Simulation summary

compound	symmetry	case	method	remark	calculated energy gap [eV]	expt.
Ti3TaAl2N2	P-6m2, No. 187	-	optB88-vdW	-	0.00	-
AgBiSn2Te4	P2/m	-	HSE06	-	0.00	-
Sr2GdRuO6	C2/m, No. 12	-	HSE06	-	2.37	-
Na2BaCaBr6	R3	-	HSE06	-	5.73	-
WMo2Co2	I4mm, No. 107	-	mBEEF	-	0.00	-
SrNi2As2	I4/mmm, No. 139	(100)-plane biaxial strain: +1.5%	HSE12s	-	0.00	unstrained SrNi2As2 (I4/mmm): band gap 0 eV (a metal, no gap)
VBSe	R-3m, No. 166	-	PBEsol+DMFT	-	0.00	-
Na2HoTmS4	P2/m, No. 10	-	HSE06	4f levels left out	3.24	-